[PET-OMat-S (machine-learned potential)] Eu2Co3RuSi4 (space group #21), uniaxial [010] strain of +1%: volume = 16.2 Å³ per atom
[r2SCAN+U] Pb3Cu8ZnO8 (space group #5): volume = 14.6 Å³ per atom
[r2SCAN+U+rVV10] K2Mn3Cl8 (space group #12): volume = 26.7 Å³ per atom
[r2SCAN+U] Sc2TiVO6 (space group #146): volume = 11.1 Å³ per atom
[DFT-r2SCAN] KAlW2O8 (space group #164): volume = 15.7 Å³ per atom
[r2SCAN+rVV10] Mg2Sn2AsP3 (space group #5): volume = 25.4 Å³ per atom
[DFT-r2SCAN] PdF4 (space group #43): volume = 12.5 Å³ per atom [experiment: volume = 12.57 Å³/atom (diffraction)]
[DFT-r2SCAN] SrCaMg2Ag4 (space group #25), -1.2% (010) biaxial strain: volume = 24.2 Å³ per atom